Computed values

In the lab, unstrained InP (cubic (-43m), F-43m) shows a band gap of 1.35 eV.
Task: estimate the PBEsol result for zincblende InP (uniaxial strain ∥ [001]: -2.25%).
Answer: calculated smallest direct gap 0.503 eV

Task: estimate the GW (G0W0 from PBE) result for YGaAl2N4 in P3m1.
Answer: calculated smallest direct gap 3.463 eV

Task: estimate the r2SCAN result for NaNCO in R3m, rhombohedral (under 5 GPa).
Answer: calculated smallest direct gap 5.352 eV

Q: What does HSE06@PBE give for BeZn2S2Se in P3m1 (-1.5% biaxial strain in the (0001) plane)?
A: The calculated smallest direct gap is 3.075 eV.

Task: estimate the HSE06@PBE result for tetragonal SiS2 ((001) in-plane biaxial strain of -4.5%).
Answer: calculated smallest direct gap 3.841 eV

Experiment gives unstrained SiC (3C, F-43m) a smallest direct gap of 6.0 eV (298 K).
Q: What does PBEsol give for zincblende SiC (uniaxial strain ∥ [111]: +4.5%)?
A: The calculated smallest direct gap is 4.102 eV.

Experiment gives unstrained Si3N4 (cubic spinel, Fd-3m) a band gap of 4.8 eV (powder, soft X-ray absorption and emission spectroscopy).
Q: What does HSE06 give for beta-Si3N4 ((0001) in-plane biaxial strain of -2.4%)?
A: The calculated smallest direct gap is 5.670 eV.

Experiment gives CsSnI2Br (alloy, Pm-3m) a band gap of 1.41 eV (film, 295 K, diffuse reflectance).
Q: What does LDA give for CsSnI2Br perovskite in P4/mmm, tetragonal?
A: The calculated smallest direct gap is 0.319 eV.

In experiments on NaI (Fm-3m) at ambient pressure, the band gap is 5.86 eV.
Q: What does GW (G0W0 from PBE) give for NaI in Fm-3m, cubic (under 0.5 GPa)?
A: The calculated smallest direct gap is 5.711 eV.

Q: What does GLLB-SC give for AlBAs2 in R3m, rhombohedral?
A: The calculated smallest direct gap is 0.905 eV.

Experimentally, BN (hexagonal (h-BN), P63/mmc) has a smallest direct gap of 6.45 eV (film, doped, 300 K, photocurrent excitation spectroscopy).
Task: estimate the GW (G0W0 from PBE) result for BN in F-43m, cubic (+3% (110) biaxial strain, out-of-plane dimension fixed).
Answer: calculated smallest direct gap 10.16 eV

As measured, Li3Sb (Fm-3m) has a smallest direct gap of 3.1 eV (film, optical).
Task: estimate the PBEsol result for Li3Sb in Fm-3m, cubic ((001) in-plane biaxial strain of -0.8%).
Answer: calculated smallest direct gap 2.472 eV

Q: What does HSE06@PBE give for ordered Sn0.25Ge0.25Si0.5O2 in Imm2, orthorhombic (under 5 GPa)?
A: The calculated smallest direct gap is 4.723 eV.

As measured, SrS (NaCl structure, Fm-3m) at ambient pressure has a smallest direct gap of 4.83 eV (2 K, at X).
Q: What does r2SCAN give for rocksalt SrS (under 3 GPa)?
A: The calculated smallest direct gap is 3.322 eV.

Q: What does HSE06 give for antifluorite K2Se in Fm-3m, cubic (under 1 GPa)?
A: The calculated smallest direct gap is 3.311 eV.

Q: What does HSE06@PBE give for RuSe2 in Pa-3, cubic (under 1.5 GPa)?
A: The calculated smallest direct gap is 1.109 eV.